r²SCAN+rVV10 predicts that Ge2Sb2Te5 [P-3m1] has an exfoliation energy of 18.8 meV/Å², an exfoliation energy of 32 meV/atom and a layer ionisation energy of 5.11 eV.
r²SCAN shifted to the HSE06 gap predicts that hexagonal CaAl2O4 has a refractive index at 589 nm (across c) of 1.65 and a refractive index at 589 nm (along c) of 1.64. Experiment gives CaAl2O4 (P21/c) a refractive index of 1.643 (at 589 nm) and a refractive index of 1.643 (at 589 nm, single value).
r²SCAN predicts that K2Na4Be2O5 [P42/mnm] has a static dielectric constant of 6.7.
PBEsol+U predicts that AgZnPO4 [#82] (+0.8% (001) biaxial strain) has a volume of 14.1 Å³ per atom. In experiments on unstrained AgZnPO4 (P21/c), the volume is 14.08 Å³/atom (296 K, diffraction).
HSE predicts that Ta2HfMoP4 [#156] has a computed band gap of 0.00 eV.
PET-OMAD-S (machine-learned potential) predicts that L12 Au3Cu (-1.5% uniaxial strain parallel to [111]) has a lowest optical phonon at the zone centre (negative if imaginary) of 84.14 cm⁻¹.
rVV10 predicts that WPt2S6 [#12] has a lowest optical phonon at the zone centre (negative if imaginary) of -94.17 cm⁻¹.
r²SCAN predicts that Hf2ZrCu [#123] has a mean Bader basin volume (Hf) of 20.3 Å³, a mean Bader basin volume (Zr) of 19.3 Å³ and a mean Bader basin volume (Cu) of 18.9 Å³.
HSE06+SOC gives hole transport in SrBi2B4O10 [#2] a Seebeck coefficient at 300 K (doping 1e+18 per cm³) of 702 μV/K, a Seebeck coefficient at 300 K (doping 1e+19 per cm³) of 504 μV/K, a Seebeck coefficient at 300 K (doping 1e+20 per cm³) of 306 μV/K and a Seebeck coefficient at 300 K (doping 1e+21 per cm³) of 106 μV/K.
r²SCAN predicts that Mg3Pd12Au [#123] has an interband ε2 (3 eV) of 10 and an interband ε2 (5 eV) of 4.7.
AMSET without the carriers' screening of phonons (r²SCAN's bands fitted to HSE06's, with spin-orbit coupling) predicts that PaCoPb [#216] (temperature: 900, bands: hse06, carriers: holes, doping: 19) has a mobility of holes at 900 K by AMSET of 36 cm²/(V s), a mobility of holes at 900 K by AMSET along the second-best axis of 36 cm²/(V s), a share of polar phonons in the pure crystal's scattering of holes at 900 K of 88 %, a rate at which polar phonons scatter holes in the pure crystal at 900 K of 64.6 per ps, a mobility with 10¹⁹ holes per cm³ at 900 K by AMSET of 35 cm²/(V s) and a conductivity with 10¹⁹ holes per cm³ at 900 K by AMSET of 107 S/cm.
GGA-PBEsol predicts that ordered Rb0.5Cs0.5YSe2 [#187] has an elastic Debye temperature of 231.5 K.